Simulation summary

With r²SCAN+rVV10, we obtain for CuAg2GeTe4 (I-4) an incompressibility of 53 GPa.

With HSE06 hybrid DFT, we obtain for AlHf2C (P63/mmc) (lattice fixed to that of Ta2AlC) an incompressibility of 252 GPa.

With r²SCAN+rVV10, we obtain for In2Se3 (Imm2) an incompressibility of 29 GPa. Experimentally, In2Se3 (beta' (monoclinic, layered), C2/m) has a bulk modulus of 41.7 GPa (powder, synchrotron XRD in diamond anvil cell).

Calculations on Mn2Hf3Si4 (C2/m) with r2SCAN meta-GGA yield an incompressibility of 133 GPa.